First-principles data

Crystal; Symmetry; experiment; Method; Atomic volume at room temperature with phonon contributions (PBEsol) [Å³ per atom]
Li₄ZrTiN₄; P2; -; PBEsol, at 300 K with vibrations; 9.56
Mg2Ir5SiB2; P4/mbm; volume 12.56 Å³/atom (diffraction); PBEsol, at 300 K with vibrations; 12.64
CsBaOs4P4; P4/mmm; -; PBEsol, at 300 K with vibrations; 21.01
Ac₄Ir₃; I4̄3d; -; PBEsol, at 300 K with vibrations; 27.71
YbAuHg; P6̄2m; -; PBEsol, at 300 K with vibrations; 22.44
rock-salt niobium monocarbide; -; volume 11.16 Å³/atom (diffraction); PBEsol, at 300 K with vibrations; 11.11
RbLiCd₃S₄; R3m; -; PBEsol, at 300 K with vibrations; 24.50
Zr₅Bi₃P; P6₃/mcm; -; PBEsol, at 300 K with vibrations; 21.77
Ba2B7O8N3; C2; -; PBEsol, at 300 K with vibrations; 12.74
hexagonal rhodium monoboride; -; -; PBEsol, at 300 K with vibrations; 10.07
LaYAu; Pnma; -; PBEsol, at 300 K with vibrations; 27.91
Mg₂Pd₆B; Fm3̄m; -; PBEsol, at 300 K with vibrations; 14.44